First-principles data

tetragonal LiMnAu4Zn2 (space group P4/mmm) by DFT-PBEsol (remark: not the ground state) -> average volume per atom 15.1 Å³ per atom
rhombohedral CaNiF6 (space group R-3), +1.2% isotropic strain within the (11-20) plane by DFT-PBEsol -> average volume per atom 13.0 Å³ per atom
triclinic CsSnGaF6 (space group P1) by DFT (LDA) -> average volume per atom 16.8 Å³ per atom
rock-salt LiBr by DFT-r2SCAN -> average volume per atom 20.6 Å³ per atom; vs experiment: volume = 20.81 Å³/atom (diffraction)
tetragonal SrIrSi (space group P4/nmm) by DFT (LDA) (remark: doubtful: it relaxed to a cell whose proportions differ from the given one's by over 8%) -> average volume per atom 22.1 Å³ per atom
Cu2NiWS5 (space group C2) by r²SCAN+rVV10 -> average volume per atom 20.3 Å³ per atom
tetragonal HfPd9Si2 (space group P4/mmm) by DFT-r2SCAN -> average volume per atom 14.7 Å³ per atom
orthorhombic ordered Ga0.8Al0.2P0.8As0.2 (space group Imm2) by DFT-PBEsol -> average volume per atom 20.7 Å³ per atom
Cu2SiSe2S (space group Cmc21) by r²SCANh -> average volume per atom 19.5 Å³ per atom
triclinic K2(NO2)(NO3) (space group P-1) by DFT-r2SCAN -> average volume per atom 17.1 Å³ per atom
fluorite-type NiSi2 by SevenNet-0 (machine-learned potential) -> average volume per atom 13.4 Å³ per atom; vs experiment: volume = 13.17 Å³/atom (diffraction)
cubic TiV4W (space group F-43m) by DFT (LDA) -> average volume per atom 13.6 Å³ per atom
trigonal Ti3AlP4 (space group P-3m1) by r²SCAN+rVV10 -> average volume per atom 16.5 Å³ per atom
monoclinic CuGe2O5 (space group C2/m) by DFT-r2SCAN -> average volume per atom 9.7 Å³ per atom
orthorhombic NaBBr4 (space group Cmcm) by DFT (LDA) -> average volume per atom 26.8 Å³ per atom
triclinic Rb7GdFe6O2(PO4)8 (space group P-1) by r²SCAN+U -> average volume per atom 14.8 Å³ per atom
brookite TiO2, under uniaxial strain of +1.6% in the [001] direction by PET-OMat-S+D3(BJ) (machine-learned potential) -> average volume per atom 10.9 Å³ per atom; vs experiment: unstrained TiO2 (Pbca): volume = 10.72 Å³/atom (diffraction)
cubic MgScRhPt (space group F-43m) by MACE-MPA-0 (machine-learned potential) -> average volume per atom 16.2 Å³ per atom
monoclinic CaCu2In2 (space group C2/m) by DFT-r2SCAN -> average volume per atom 21.1 Å³ per atom
α-GeS by r²SCAN+rVV10 -> average volume per atom 21.1 Å³ per atom; vs experiment: volume = 20.48 Å³/atom (diffraction)
Pb5STe4 (space group R-3m), +0.75% biaxial strain in the (11-20) plane by PET-OMat-S (machine-learned potential) -> average volume per atom 33.9 Å³ per atom
hexagonal CuZnAs (space group P63mc) by DFT-PBEsol -> average volume per atom 17.5 Å³ per atom
rhombohedral Ba2AuAs (space group R3m) by r²SCAN+rVV10 -> average volume per atom 37.2 Å³ per atom
BaRuZn3 (space group Pm-3m) by DFT-r2SCAN -> average volume per atom 23.0 Å³ per atom